Computed values

Calculations on Tl3Sr2PaS6 (C2/m, no. 12) with r2SCAN+rVV10 yield a compression modulus of 42 GPa.
With r2SCAN+rVV10, we obtain for Na2LiSb (F-43m, no. 216) a compression modulus of 28 GPa.
Calculations on Bi8HgGe7Se20 (P3m1, no. 156) with DFT-LDA yield a compression modulus of 49 GPa.
With r2SCAN+rVV10, we obtain for InSn2Se3 (Immm, no. 71) a compression modulus of 57 GPa.
With AM05, we obtain for monazite NdPO4 a compression modulus of 117 GPa. Experimentally, NdPO4 (P21/c) has a bulk modulus of 127 GPa (polycrystal).
With r2SCAN+rVV10, we obtain for La5SbTe5 (C2/m, no. 12) a compression modulus of 47 GPa.
Calculations on Mn4TiTc3O12 (R3c, no. 161) with r2SCAN+U yield a compression modulus of 202 GPa.
With r2SCAN meta-GGA, we obtain for Hf5MoCo4 (P4/mmm, no. 123) a compression modulus of 154 GPa.
With RPBE, we obtain for diaspore (AlO(OH)) a compression modulus of 123 GPa. In the lab, AlO(OH) (Pnma) shows a bulk modulus of 145.3 GPa (ultrasonics by Haussühl).
With r2SCAN meta-GGA, we obtain for La2RhPtZn4 (Amm2, no. 38) a compression modulus of 77 GPa.
With r2SCAN meta-GGA, we obtain for SrMg4Ge3 (P4/mmm) a compression modulus of 54 GPa.
Calculations on Sr3Zn3Al8 (Immm, no. 71) with r2SCAN meta-GGA yield a compression modulus of 55 GPa.
With r2SCAN meta-GGA, we obtain for CoInF6 (R-3, no. 148) a compression modulus of 29 GPa.
With r2SCAN+rVV10, we obtain for Sn3Te4 (Pm-3m) a compression modulus of 46 GPa.
Calculations on Ti8P2Sb5As (Fmm2) with SevenNet-0 (machine-learned potential) (remark: doubtful: it relaxed to a cell whose proportions differ from the given one's by over 8%) yield a compression modulus of 95 GPa.
Calculations on CaPd4Al6 (P-6m2, no. 187) with r2SCAN meta-GGA yield a compression modulus of 119 GPa.
Calculations on NaDySe2 (R-3m, no. 166) with r2SCAN+rVV10 yield a compression modulus of 45 GPa.
Calculations on Cu7InAl6O14 (R-3, no. 148) with r2SCAN meta-GGA yield a compression modulus of 179 GPa.
With r2SCAN+rVV10, we obtain for S (P3221, no. 154) a compression modulus of 19 GPa. Experiment gives S (orthorhombic, Fddd) a bulk modulus of 7.7 GPa.
With r2SCAN+rVV10, we obtain for Ag5Hg4P8Cl5 (C2/m, no. 12) a compression modulus of 63 GPa.
Calculations on LaAu2In2 (I4/mmm, no. 139) with r2SCAN meta-GGA yield a compression modulus of 88 GPa.
Calculations on Ca3Al4Si2 (P-62m, no. 189) with r2SCAN meta-GGA yield a compression modulus of 63 GPa.
Calculations on MnCoP (Pnma, no. 62) with r2SCAN meta-GGA yield a compression modulus of 172 GPa.
Calculations on SrCa2Zn6 (P6/mmm) with r2SCAN meta-GGA yield a compression modulus of 43 GPa.
With r2SCAN meta-GGA, we obtain for HoIr2 (Fd-3m) a compression modulus of 219 GPa.